* cubic Hf₃N₄ (I4̄3d, #220): r2SCAN ρ_calc 13.02 g/cm3, formation energy with respect to competing phases 87 meV per atom, atomisation energy per atom 7.25 eV per atom [experimental value: density = 13.06 g/cm³ (cubic (c-Hf3N4))]
* amorphous FeTaC alloy (atomic ratio Fe:Ta:C = 71:20:9): r2SCAN (remark: a learned potential made the glass) volumetric mass density 10.182 g/cm3, average CN 12.085, average bond length d_avg 2.618 angstrom, formation energy per atom (E_form) 0.152 eV per atom
* BaIn2P2 (P21/m): r2SCAN+rVV10 ρ_calc 5.24 g/cm3, formation energy with respect to competing phases -15 meV per atom, atomisation energy per atom 3.69 eV per atom
* CeMg2Si2 (P4/mmm): r2SCAN ρ_calc 3.89 g/cm3
* amorphous Sb28Ge24Se25Te23: r2SCAN+rVV10 (remark: a learned potential made the glass) density d 5.42 g/cm3
* In₂Bi (P6₃/mmc, #194): r2SCAN+rVV10 ρ_calc 8.58 g/cm3, atomisation energy per atom 2.59 eV per atom, total DOS at the Fermi energy 0.42 per eV per atom
* InGaSe₃ (R3m, #160): r2SCAN+rVV10 ρ_calc 5.55 g/cm3, formation energy with respect to competing phases 20 meV per atom, atomisation energy per atom 3.43 eV per atom
* LaRh₂PtB (P4/mmm, #123): PBEsol ρ_calc 11.80 g/cm3, average nearest-neighbor distance 2.304 angstrom, lattice constant a 4.280 angstrom, c-axis lattice parameter 4.230 angstrom, La-site bond length averaged over the 12 nearest neighbours 3.015 angstrom
* MgBeSi₂N₄ (Pc, #7): r2SCAN+rVV10 ρ_calc 3.20 g/cm3, formation energy with respect to competing phases 43 meV per atom, atomisation energy per atom 5.71 eV per atom
* Mo(PO₄)F (C2/m, #12): r2SCAN+U ρ_calc 3.80 g/cm3
* CS2 (Cmce): HSE06+D3 ρ_calc 1.428 g/cm3, average nearest-neighbor distance 1.542 angstrom, lattice constant a 6.625 angstrom, lattice parameter b 5.603 angstrom, avg. 1NN shell distance (S site) 1.542 angstrom [experimental value: density = 1.554 g/cm³, a = 6.344, b = 5.524, c = 8.997 Å (single crystal, 143 K, single-crystal X-ray diffraction, on the paper's own axes)]
* TlMgGaF₆ (Imma, #74): r2SCAN ρ_calc 5.21 g/cm3, formation energy with respect to competing phases 0 meV per atom, atomisation energy per atom 4.36 eV per atom
* wurtzite BeSe: r2SCAN ρ_calc 4.24 g/cm3, formation energy with respect to competing phases 7 meV per atom, atomisation energy per atom 4.09 eV per atom [experimental value: BeSe (F-43m): cohesive energy = 725 kJ/mol (heats of formation); BeSe (sphalerite, F-43m): density = 4.315 g/cm³]
* Sr₂MnRh₄Sb₃ (P4̄m2, #115): r2SCAN ρ_calc 7.88 g/cm3
* KTi₂W₂N₅ (R3̄m, #166): r2SCAN ρ_calc 8.86 g/cm3, atomisation energy per atom 6.09 eV per atom, total DOS at the Fermi energy 0.24 per eV per atom
* a-GeTeSe (atomic ratio Ge:Te:Se = 7:31:62): r2SCAN+rVV10 (remark: a learned potential made the glass) volumetric mass density 4.824 g/cm3, modulus of elasticity 16.562 GPa, average CN 2.213, average bond length d_avg 2.512 angstrom, formation energy per atom (E_form) 0.033 eV per atom
* amorphous Si73B27 oxynitride with 48% N: r2SCAN+rVV10 (remark: a learned potential made the glass) volumetric mass density 2.438 g/cm3, modulus of elasticity 119.172 GPa, mean number of nearest neighbours around a cation 3.697, average bond length d_avg 1.631 angstrom, formation energy per atom (E_form) -1.858 eV per atom
* Fe₁₃Co₂ (C2/m, #12): r2SCAN ρ_calc 8.07 g/cm3, formation energy with respect to competing phases 7 meV per atom, atomisation energy per atom 4.74 eV per atom, total DOS at the Fermi energy 0.67 per eV per atom
* SnB2O4 (Pbcn): r2SCAN ρ_calc 4.20 g/cm3, formation energy with respect to competing phases 38 meV per atom, atomisation energy per atom 6.02 eV per atom
* Mg₂ZrO₄ (C2/m, #12): r2SCAN ρ_calc 3.756 g/cm3, average nearest-neighbor distance 1.982 angstrom, lattice constant a 10.93 angstrom, lattice parameter b 3.335 angstrom, c-axis lattice parameter 5.147 angstrom, interaxial angle β in the conventional cell 106.1 deg
* Zn5TeS4 (I-4m2): r2SCAN+rVV10 ρ_calc 4.62 g/cm3, formation energy with respect to competing phases 40 meV per atom, atomisation energy per atom 3.17 eV per atom
* GaNbO₂ (P6̄m2, #187): r2SCAN ρ_calc 6.63 g/cm3, formation energy with respect to competing phases 74 meV per atom, atomisation energy per atom 5.76 eV per atom, total DOS at the Fermi energy 0.12 per eV per atom
* SrHg₄TeS₄ (C2, #5): r2SCAN+rVV10 ρ_calc 7.15 g/cm3, formation energy with respect to competing phases 40 meV per atom, atomisation energy per atom 2.61 eV per atom
* a-GeSbTe (atomic ratio Ge:Sb:Te = 45:25:30): r2SCAN+rVV10 (remark: a learned potential made the glass) density d 5.60 g/cm3